DFT results

Ca2NBr (space group R-3m); PET-OMat-S+D3(BJ) (machine-learned potential); Tr(κL)/3 at 300 K 5.792 W/mK; in-plane (⊥ c) lattice thermal conductivity at 300 K 6.692 W/mK; c-axis κ_lat at 300 K 3.991 W/mK; isotropic average of the lattice thermal conductivity tensor at 300 K in the absence of isotopic disorder 5.889 W/mK
HfSiO4 (space group I41/amd), at 15 GPa; PET-OMAD-S (machine-learned potential); Tr(κL)/3 at 300 K 22.12 W/mK; in-plane (⊥ c) lattice thermal conductivity at 300 K 22.34 W/mK; c-axis κ_lat at 300 K 21.68 W/mK; isotropic average of the lattice thermal conductivity tensor at 300 K in the absence of isotopic disorder 22.29 W/mK [lab value: HfSiO4 (I41/amd) at ambient pressure: thermal conductivity = 13.3 W/(m K) (polycrystal, 97.6% dense, 303 K, laser flash and hot disk), thermal conductivity = 11 W/(m K) (polycrystal, 295 K)]